Simulation summary

MgCuSi2P4 in I-4 was studied in r2SCAN meta-GGA, where its spontaneous magnetization equals 0.030 T and its DOS spin polarization at EF equals -5 %.

Y3Cu2Zn7 in R-3m was studied in r2SCAN meta-GGA, where its Drude plasma energy ħΩ_p equals 4.58 eV, its Fermi velocity vF (rms) equals 5.05 ×10⁵ m/s, its ρ0λ product equals 12.7 ×10⁻¹⁶ Ω m², its minimum unscreened plasma frequency equals 4.03 eV, its highest plasma frequency ωp in any direction equals 4.84 eV and its electrical resistivity times electron mean free path (ρ·λ) for transport along the best axis equals 11.6 ×10⁻¹⁶ Ω m².

A substitutional Ge impurity at the Al site (Ge_Al) in CsCl-type CoAl (on 1 of 16 sublattice sites) was studied in optB88-vdW, where its density of electronic states g(E) within roughly 0.4 eV on either side of the Fermi level equals 0.571 states/eV per atom.

Within r2SCAN+rVV10, PaSiBr in R-3m is found to have a ΔEf of -1.01 eV atom⁻¹.

Within r2SCAN meta-GGA, Ga2AlBN4 in P-42m (-0.75% equibiaxial strain in (001)) is found to have an E(ε) − E(0) of 1.396 meV per atom and a direction-averaged in-plane stress σip (positive for tension) of -2.882 GPa.

Within r2SCAN meta-GGA, Cu2WO4 in P-1 is found to have a bulk elastic modulus of 60 GPa.

Within HSE06 hybrid DFT, an O vacancy (V_O) in amorphous HfSiNO (atomic ratio Hf:Si:N:O = 18.2:18.2:18.2:45.5) (⟨…⟩ over sites) (remark: this method missed its lab check in oxides; a learned potential made the glass; only 2 of 6 sites gave a value) is found to have an Et − EV, vertical transition -1 → -2 of 4.91 eV and a vertical charge transition level below the CBM, charge -1 to -2 of -0.45 eV.

Li3Mn2PuS6 in C2/m was studied in r2SCAN meta-GGA, where its DOS at EF with SOC equals 0.44 per eV per atom.

Within DD-RSH-CAM with spin-orbit coupling, AgAl5Se8 in P-42m is found to have a computed Eg^dir − Eg (DD-RSH-CAM) of 0.28 eV.

NiIrZn2 in P4/mmm was studied in r2SCAN meta-GGA, where its superconducting transition temperature for μ* = 0.10 equals 0.00 K and its superconducting transition temperature for μ* = 0.16 equals 0.00 K.

Within r2SCAN+rVV10, the P4/mmm NbRu(101)/P4/nmm PbClF(001) interface (remark: this method failed a lab check: work of separation) is found to have an ideal work of separation of 0.948 J m⁻².

Within r2SCAN with HSE06 band edges, a substitutional Al impurity at the Be site (Al_Be) in BeGeAs2 in I-42d (at the allowed chemical potentials that minimize its formation energy) is found to have an E_form at the VBM (q = +1) of -0.06 eV and an E_form at the VBM (q = 0) of 1.20 eV.

Sc8P3Te4Se in R-3m was studied in r2SCAN meta-GGA, where its average volume of scandium atoms by Bader partitioning equals 11.6 Å³, its average volume of phosphorus atoms by Bader partitioning equals 29.0 Å³, its average volume of tellurium atoms by Bader partitioning equals 36.3 Å³ and its average volume of selenium atoms by Bader partitioning equals 29.5 Å³.

The C–Cl complex (C_i–Cl_C) in 4H-SiC was studied in HSE06 hybrid DFT (remark: Cl_C–C_i(-1) has rearranged away from the named sites), where its binding energy Eb ((Cl_C-C_i)[−] formed from Cl_C[0] + C_i[−], positive = bound) equals 3.58 eV.

BaCu10P4 in C2/m was studied in r2SCAN meta-GGA, where its V/N equals 14.3 Å^3/atom.

Tl2Cu(CO3)2 in P21/c was studied in r2SCAN meta-GGA, where its effective mass of holes in the b direction equals 2.2 m₀ and its mh* (2° from c) equals 3.2 m₀.

Within r2SCAN meta-GGA, YMg2Cr3S8 in R-3m is found to have an antiferromagnetic-to-paramagnetic transition temperature of 60 K, a mean-field ordering temperature of 127 K, a paramagnetic Curie temperature θp of 110 K, a magnon bandwidth W of 38 meV and a largest spin-wave velocity of 1.5 km/s.

Within r2SCAN+U and HSE06, Ba2ScWO6 in R-3m is found to have a static dielectric constant of 30.0.

A Se vacancy (V_Se) in Ag2HgSiSe2S2 in Fmm2 was studied in HSE06 hybrid DFT (remark: further charges may be stable), where its transition level ε(2+/0) measured from the VBM equals 0.43 eV and its transition level ε(2+/0) measured down from the CBM equals 0.63 eV.

zincospiroffite (Zn2Te3O8) was studied in revPBE+D3, where its V/N equals 14.7 Å^3/atom. In the lab, Zn2Te3O8 (C2/c) shows a volume of 14.82 Å³/atom (diffraction).

Within G0W0 and the Bethe-Salpeter equation, for the lowest exciton, which may be dark or indirect, Ba5Ta4O15 in P-3m1 (at the r²SCAN equilibrium geometry) is found to have a computed optical energy gap of 4.53 eV. Measurements on Ba5Ta4O15 (P-3m1) find an optical gap of 3.97 eV (hexagonal layered perovskite, powder, 298 K, UV-vis diffuse reflectance).

Ta substituting for Zr (site 1 of 2) in Zr2WTi2C5 in R3m (1 in 8) was studied in DFT (PBEsol), where its substitutional energy equals -0.09 eV.

Within DD-RSH-CAM, Te vacancy in Cd3ZnTe4 in I-42m is found to have a transition level ε(2+/0) measured from the VBM of 1.01 eV, a transition level ε(2+/0) measured down from the CBM of 1.11 eV, a transition level ε(0/2−) measured from the VBM of 1.91 eV and a transition level ε(0/2−) measured down from the CBM of 0.21 eV.

Free carriers (electrons) in CaBiO3 in R3 was studied in HSE06 + SOC (remark: The electrons are so heavy that they may hop rather than move in bands, which the calculation assumes), where its maximum PF/τ at 300 K equals 15 ×10¹⁰ W/(m K² s), its maximum PF/τ at 600 K equals 15 ×10¹⁰ W/(m K² s) and its maximum PF/τ at 900 K equals 13 ×10¹⁰ W/(m K² s).